Computed values

At the DFT (r2SCAN) level, PdGaSn [F-43m] shows an electrons per atom (filled shells, Sn 5s) of 1.3, a band centre from the Fermi level (filled shells, Sn 5s) of -7.58 eV, an electrons per atom (filled shells, Sn 5p) of 2.4 and a band centre from the Fermi level (filled shells, Sn 5p) of -3.55 eV. At the DFT (r2SCAN) level, LaAgO2 [P63/mmc] shows a volume of 19 Å³ per atom. Experiment gives Cu4TiSe4 (cubic, sulvanite-related 2x2x2 superstructure, F-43c) a band gap of 1.15 eV (film, spectroscopic ellipsometry). According to hybrid DFT (HSE06), Cu4TiSe4 [I-42m] has a theoretical band gap of 2.1 eV. According to strained cells' stresses (r2SCAN+rVV10), zinc-blende GaSb [F-43m] has a longitudinal modulus, as AMSET was given it of 102 GPa. At the r2SCAN+rVV10 and r2SCAN level, PbBi4Te7 [P-3m1, #164] shows an electron Frohlich coupling of 0.371, an electron polaron binding of 5.4 meV, an electron polaron mass of 0.18 m_e, a hole Frohlich coupling of 0.375, a hole polaron binding of 5.4 meV and a hole polaron mass of 0.19 m_e. According to DFT (r2SCAN), Sr2Rh4GeSb3 [P-4m2] has a resistivity times mean free path along worst axis of 34.6 ×10⁻¹⁶ Ω m² and a spin polarisation of current of 5 %. According to DFT (r2SCAN), MgCdHgTe3 [P-4m2, #115] has a lowest optical phonon at the zone centre (negative if imaginary) of 19.43 cm⁻¹, a mean lattice thermal conductivity at 300 K of 1.312 W/(m K), a lattice thermal conductivity across the c axis at 300 K of 1.515 W/(m K), a lattice thermal conductivity along the c axis at 300 K of 0.905 W/(m K) and a mean lattice thermal conductivity at 300 K with a single isotope of each element of 1.324 W/(m K). According to r2SCAN+rVV10 with HSE06 band edges, Fm-3m CaSe(100) on P63/mmc WSe2(0001) has a valence offset (film less substrate) of 0.0788 eV and a conduction offset (film less substrate) of 1.51 eV. At the r2SCAN with HSE06 band edges level, Ti2AlC/GaAs(110) (remark: this method failed a lab check: a barrier's change between two contacts on one III–V crystal; this method failed a lab check: a barrier's change between two nitrides or other such compounds on Si or Ge) shows an electron barrier of 0.387 eV and a hole barrier of 0.838 eV. At the DFT (r2SCAN) level, Rh2PtGa3 [P-3m1, #164] shows a states at the Fermi level per eV per atom of its element (Rh 4d) of 1.06, a states at the Fermi level per eV per atom of its element (Pt 5d) of 0.61, a states at the Fermi level per eV per atom of its element (Ga 4s) of 0.11 and a states at the Fermi level per eV per atom of its element (Ga 4p) of 0.29. At the r2SCAN + spin-orbit coupling level, conduction-band electrons in Ag2SnTeS2 [Cmc21, #36] (remark: The undoped crystal's own electrons and holes change the coefficient by 10 μV/K or more up to 10¹⁸ per cm³ at 900 K, and the second set's often at heavier doping and lower temperature too. Those values hang on the gap, and on giving electrons and holes the same relaxation time. r2SCAN usually makes a gap too narrow. HSE06 gives these bands a gap of 1.06 eV) shows a highest power factor over relaxation time (with a coefficient of at least 100 microvolt per K, 600 K) of 3.3 ×10¹⁰ W/(m K² s) and a highest power factor over relaxation time (with a coefficient of at least 100 microvolt per K, 900 K) of 7.3 ×10¹⁰ W/(m K² s). According to r2SCAN+rVV10 with HSE06 band edges, an antiperovskite Ti3AlN(100) contact on cubic BaSnO3(100), lattice match 3 (remark: this method failed a lab check: a barrier's change between two metals on one substrate) has an electron barrier of -0.546 eV and a hole barrier of 3.13 eV. At the r2SCAN+rVV10 level, CsNa2Te2 [P21/m, #11] shows a formation energy of -1.1 eV per atom. Measurements on Cu3AsSe4 (I-42m) find a longitudinal speed of sound of 3.5 km/s (298 K, ultrasound) and a transverse speed of sound of 2.1 km/s (298 K, ultrasound). Measurements on Cu3AsSe4 (sphalerite, F-43m) find a Debye temperature of 169 K. At the DFT (r2SCAN) level, Cu3AsSe4 [P-43m, #215] shows a Poisson's ratio (Hill average) of 0.349, a longitudinal speed of sound in a polycrystal of 4.228 km/s, a transverse speed of sound in a polycrystal of 2.036 km/s and an elastic Debye temperature of 245.3 K. According to DFT (r2SCAN), CsGeB3O7 [Pna21] has a refractive indices for light polarised (along a) of 1.566, a refractive indices for light polarised (along b) of 1.582 and a refractive indices for light polarised (along c) of 1.610. At the r2SCAN+rVV10 shifted to the HSE06 gap level, BaAs [P-6m2, #187] shows a theoretical onset above band gap of 0.59 eV, an onset of direct absorption at 10 per μm of 2.35 eV and an efficiency of an ideal solar cell 0.5 μm thick by direct absorption of 15.9 %.